DFT results

GFN1-xTB (tight binding) gives orthorhombic Al6P5As (space group C222) (ε_[010] = +0.8%, uniaxial) an energy relative to the unstrained cell of 0.280 meV/atom and a uniaxial stress, positive in tension of 0.528 GPa.

r2SCAN gives monoclinic PtY3Ge3 (space group C2/m) (remark: metallic, and in good metals electrons carry most of the heat) a bulk over shear modulus of 1.66, a longitudinal sound speed of 4.82 km/s, a transverse sound speed of 2.79 km/s, a mean sound speed of 3.09 km/s, a Debye temperature of 332 K and a minimum lattice thermal conductivity of 0.75 W/(m K).

r²SCAN+rVV10 gives monoclinic C12H14Cl2I4N2Pb (space group P2_1/c) a bulk over shear modulus of 2.76, a longitudinal sound speed of 2.45 km/s, a transverse sound speed of 1.21 km/s, a mean sound speed of 1.36 km/s, a Debye temperature of 162 K and a minimum lattice thermal conductivity of 0.43 W/(m K).

r²SCAN+rVV10 predicts that K2NiVS4 (space group Fddd) (at 300 K) has a lattice thermal conductivity (a) of 1.8 W/(m K), a lattice thermal conductivity (b) of 0.71 W/(m K) and a lattice thermal conductivity (c) of 0.50 W/(m K).

r²SCAN+rVV10 predicts that rhombohedral PuCe3Rb4S8 (space group R-3m) has a nearest neighbours (Pu–S) of 2.84 Å, a nearest neighbours (Ce–S) of 2.87 Å and a nearest neighbours (Rb–S) of 3.34 Å.

r2SCAN predicts that tetragonal Ga4Pt3PdBa2 (space group P-4m2) (remark: metallic, and in good metals electrons carry most of the heat) has a bulk over shear modulus of 5.30, a longitudinal sound speed of 3.36 km/s, a transverse sound speed of 1.30 km/s, a mean sound speed of 1.48 km/s, a Debye temperature of 159 K and a minimum lattice thermal conductivity of 0.44 W/(m K).

r2SCAN predicts that non-crystalline In0.65Al0.35O1.5 (remark: a learned potential made the glass) has a static dielectric constant of 14.246.

r2SCAN predicts that orthorhombic Zn2Na2Si2O7 (space group Ama2) has a gap slope with pressure of 36.2 meV/GPa, a theoretical gap slope with log volume of -2.48 eV, a theoretical least direct gap slope with log volume of -2.61 eV and a hydrostatic bulk modulus of 68.7 GPa.

r²SCAN+rVV10 gives monoclinic Zn2AgTlCl6 (space group C2/c) an energy above hull of 41 meV/atom, a cohesive energy of 2.88 eV/atom, a density of 4.06 g/cm³ and a formation energy with spin-orbit coupling of -1.182 eV/atom.

r2SCAN predicts that tetragonal SnGe3 (space group P-4m2) has a net magnetic moment of 0.00 μB per atom.

r²SCAN+rVV10 and PBEsol+U gives triclinic Ga2MnTeSe3 (space group P1) an electronic permittivity of 7.93, an ionic permittivity of 2.79, a refractive index of 2.82, a birefringence of 0.085, a reflectance below the gap of 0.226 and an electronic polarisability of 30.6 Å³ per formula unit.

revTPSS gives rock-salt calcium monoselenide (space group Fm-3m) a volume of 26.1 Å³ per atom.

r2SCAN predicts that tetragonal Ni14FeTi (space group P4/mmm) has a formation energy of -0.11 eV per atom.

HSE06 with spin-orbit coupling where it matters, averaged at 300 K gives defect chalcopyrite Al2HgTe4 (carriers: both) a mean hole mass in HSE06 of 0.50 mₑ.

r²SCAN+rVV10 shifted to the HSE06 gap gives CsSbCl6 (space group C2/c) a refractive index at long wavelengths of 1.82, an electronic permittivity of 3.30, a refractive index at 589 nm of 1.86, a birefringence at long wavelengths of 0.008, a birefringence at 589 nm of 0.011 and a Abbe number of 23.

r2SCAN predicts that laurionite-type strontium hydroxide iodide has an electron density of states mass of 0.32 m_e, an effective density of conduction states at 300 K of 4.6e+18 per cm³, a distance to the next conduction band of 0.36 eV, a hole mass of 1.1 m_e, a hole density of states mass of 3.0 m_e and an effective density of valence states at 300 K of 1.3e+20 per cm³.

r²SCAN+rVV10 predicts that monoclinic PaTlI6 (space group C2/m) has an energy above hull of 0.0 meV/atom, a cohesive energy of 3.20 eV/atom, a density of 5.41 g/cm³ and a formation energy with spin-orbit coupling of -0.945 eV/atom.

r²SCAN+rVV10 predicts that Ta3SBr7 (space group Cm) has an isochoric specific heat at 298 K of 0.228 J/(g K).

r²SCAN0+SOC predicts that trigonal BaPBiO6 (space group P312) (using the BaVBiO6 cell parameters) has a theoretical smallest direct gap of 3.458 eV.

r²SCAN+rVV10 predicts that triclinic C14H28N2O4 (space group P-1) has a volume of 7.9 Å³ per atom. When it is measured, the volume is 8.64 Å³/atom (296 K, diffraction).

r²SCAN+rVV10 predicts that monoclinic PdPbAg2Br8 (space group P2/m) has an interband ε2 (0.5 eV) of 15, an interband ε2 (0.75 eV) of 13, an interband ε2 (1 eV) of 7.8, an interband ε2 (1.25 eV) of 13, an interband ε2 (1.5 eV) of 9.6 and an interband ε2 (2 eV) of 5.0.

PBEsol+DMFT at 600 K with U = 4.2 eV and a fixed double counting predicts that orthorhombic Ni2V4Y3 (space group Fddd) (u: 4.2, double counting: fixed, bands: pbesol, kelvin: 600) has a magnetic ions' share of the states at the poorer edge of the gap by DMFT, taken as 0 if there is no gap or a wide band sets it of 0.00 %.

r²SCAN+rVV10 predicts that KRhUSe3 (space group Cmcm) has a net magnetic moment of 0.00 μB per atom.

HSE06 + SOC gives Mo3Te2S4 (space group P3m1) a undoped Seebeck coefficient with scattering by density of states (600 K) of -29 μV/K and a undoped Seebeck coefficient with scattering by density of states (900 K) of -40 μV/K.